| Crystal | Space group | System | Method | Remark | Result | lab value |
|---|---|---|---|---|---|---|
| Y2RuZn2 | No. 71 | - | DFT (r2SCAN) | - | mean Bader effective charge QB of Y 1.50 e; mean Bader effective charge QB of Ru -1.70 e; mean Bader effective charge QB of Zn -0.65 e | - |
| FeIr3 | No. 221 | double counting: fixed, bands: pbesol, kelvin: 600 | PBEsol+DMFT at 600 K with a fixed double counting | - | proportion of states on the magnetic ions at the poorer edge of the DMFT band gap, defined as 0 if the gap is absent or set by a broad band 0.00 % | - |
| BiSe2 | No. 1 | - | r2SCAN+rVV10 | - | ΔE_hull 104 meV/atom; cohesive energy per atom 2.91 eV/atom; ρ 6.67 g/cm3; ΔHf (incl. SOC) -0.186 eV/atom | - |
| BaCa2 | Fd-3m | - | DFT (r2SCAN) | - | density of states at the Fermi energy 0.95 per eV per atom | - |
| ordered Mg0.5Zn0.5S | No. 115 | - | DFT (r2SCAN) | - | maximum squared thickness-shear coupling factor 2.5 %; maximum e31,f 0.25 C/m²; largest piezoelectric energy harvesting (PEH) figure of merit 1.0 GPa | - |
| VRhGe | No. 62 | - | DFT (r2SCAN) | - | second-order elastic constant C44 85.7 GPa; second-order elastic constant C55 69.8 GPa; second-order elastic constant C66 98.2 GPa | - |
| BaPdInGa | No. 160 | - | DFT (r2SCAN) | - | zz component of the Ba electric-field-gradient tensor in its principal axis system -9.41 ×10²¹ V/m²; EFG asymmetry (Ba) 0.00; magnitude of the Ba quadrupole coupling constant 53.7 MHz; highest-frequency Ba NQR line 26.8 MHz; zz component of the Pd electric-field-gradient tensor in its principal axis system 8.56 ×10²¹ V/m²; EFG asymmetry (Pd) 0.00 | - |
| PbSn0.75Ti0.25O3/Sr0.5Pb0.5Hf0.25Ti0.75O3 on a (001) PbSn0.75Ti0.25O3 substrate | - | - | a dielectric-dependent hybrid with spin–orbit coupling | this method failed a lab check: barrier for electrons | barrier height for electrons going from the first layer to the second layer -0.500 eV | - |
| rutile GeO2 | - | oxygen divacancy | DFT (r2SCAN) | - | (+2/+1) thermodynamic transition level above the valence band edge 2.02 eV; (+1/0) thermodynamic transition level above the valence band edge 2.05 eV | - |
| CsNaPuF6 | P-31c | - | DFT (r2SCAN) | - | cohesive energy per atom 4.64 eV/atom; ρ 4.27 g/cm3; ΔHf (incl. SOC) -3.502 eV/atom | - |
| gamma-In2Se3 | P61 | at 600 K | r2SCAN+rVV10 | - | 50% thermal conductivity accumulation frequency at 100 nm grain size 22 cm⁻¹; 90% thermal conductivity accumulation frequency at 100 nm grain size 46 cm⁻¹ | - |
| karelianite (V2O3) | - | -2% (10-10) biaxial strain | hybrid DFT (HSE06) | doubtful | V/N 9.9 Å^3/atom | unstrained V2O3 (R-3c): volume = 9.86 Å³/atom (diffraction) |
| olivine LiScGeO4 | - | - | DFT (r2SCAN) | - | strongest infrared line wavenumber 352 cm⁻¹; IR intensity of the most intense mode 839 km/mol; total infrared intensity 5354 km/mol; ωLO,max 868 cm⁻¹ | - |
| MnCoRhGa (110) surface | No. 216 | terminated by MnCoRhGa over MnCoRhGa | DFT (r2SCAN) | - | workfunction 4.66 eV | - |
| CuPd(110)/In2O3(11−20) (corundum type) | - | - | r2SCAN+rVV10 | this method failed a lab check: a work of adhesion's change between two substrates | W_sep 1.58 J/m2; adhesion energy Wad (capped at twice the metal's surface energy) 1.58 J/m2; wetting angle 101 degrees | - |
| GaP | - | Ge migration by the interstitial mechanism, zinc-blende, charge +2 | RPA+ on r2SCAN's orbitals | - | barrier to long-range migration in 3D 1.19 eV | - |
| RuIrPd2 | No. 160 | - | DFT (r2SCAN) | - | DOS at EF with SOC 1.17 per eV per atom | - |
| Ba6AsP2O | No. 14 | - | r2SCAN+rVV10 | - | enthalpy of formation -1.44 eV/atom | - |
| MnV(PO4)2 | No. 11 | - | r2SCAN+U | - | Mn atomic magnetic moment μ(Mn) 4.10 μB; V atomic magnetic moment μ(V) 0.89 μB | - |
| PdAgGa3 | No. 12 | - | DFT (r2SCAN) | - | mean Bader effective charge QB of Pd -0.64 e; mean Bader effective charge QB of Ag -0.18 e; mean Bader effective charge QB of Ga 0.27 e | - |
| Ba3LaSn2O9 | No. 164 | - | DFT (r2SCAN) | - | shortest Sn–O bond length 2.02 Å; shortest La–O bond length 2.32 Å; shortest Ba–O bond length 2.97 Å | - |
| RbAu2Tl2 | No. 12 | - | DFT (r2SCAN) | - | spectral extent of optical hyperbolicity 0.00 eV; average interband contribution to Im(ε) in the 800–2500 nm range 26 | - |
| m-ZrO2 | - | silver-for-zirconium substitution | DD-RSH-CAM | - | (+1/0) thermodynamic transition level above the valence band edge 0.68 eV; (+1/0) thermodynamic transition level below the conduction band edge 5.60 eV; (0/−1) thermodynamic transition level above the valence band edge 1.51 eV; (0/−1) thermodynamic transition level below the conduction band edge 4.76 eV; (−1/−2) thermodynamic transition level above the valence band edge 2.31 eV; (−1/−2) thermodynamic transition level below the conduction band edge 3.96 eV | - |
| HfTcB2 | No. 62 | - | DFT (PBEsol) | - | ωln 28.9 meV; clean-limit London penetration depth 96 nm; intrinsic coherence length ξ0 508 nm; λ × mean-squared phonon energy 710 meV² | - |
| EuTa2O6 | No. 123 | - | DFT (r2SCAN) | - | ratio of bulk modulus to shear modulus 2.27; compressional wave velocity 6.50 km/s; transverse sound velocity 3.42 km/s; average acoustic velocity 3.83 km/s; ΘD 477 K; κph,min 1.3 W m-1 K-1 | - |
| Fe2CoPdNi4 | No. 123 | - | hybrid DFT (HSE06) | - | mean density of states in a window of roughly ±0.2 eV centred on EF 0.279 states/eV per atom; spin polarization near the Fermi level -42.60 %; maximum local spin moment 3.556 μB | - |
| chalcopyrite CdSnSb2 | - | +1.2% (100) biaxial strain | DFT (r2SCAN) | - | V/N 35.3 Å^3/atom | - |
| Ba5GaSi2 | No. 140 | - | DFT (r2SCAN) | - | volume dependence of the magnetic moment, ∂ln m/∂ln V 0.97 | - |
| TaNiCu | No. 187 | - | DFT (r2SCAN) | - | partial DOS of Ta 5d states at EF per eV and Ta atom 0.90; partial DOS of Ni 3d states at EF per eV and Ni atom 0.65; partial DOS of Cu 3d states at EF per eV and Cu atom 0.093 | - |
| V3CrFe2 | No. 123 | - | DFT (r2SCAN) | - | L* 78; a* (CIELAB colour) 0.00; b* -1; C*ab 1 | - |
| ordered Sn0.25Ge0.75Te | No. 160 | neutral tellurium-on-germanium antisite defect, 32-atom simulation cell | DFT (r2SCAN) | - | mean radial shift ⟨Δr⟩ of the defect's first neighbours (negative if inward) 0.166 Å; largest host-atom relaxation distance 0.327 Å | - |
| Fe4B3 | No. 62 | - | DFT (r2SCAN) | - | partial DOS of Fe 3d states at EF per eV and Fe atom 0.59; partial DOS of B 2p states at EF per eV and B atom 0.14 | - |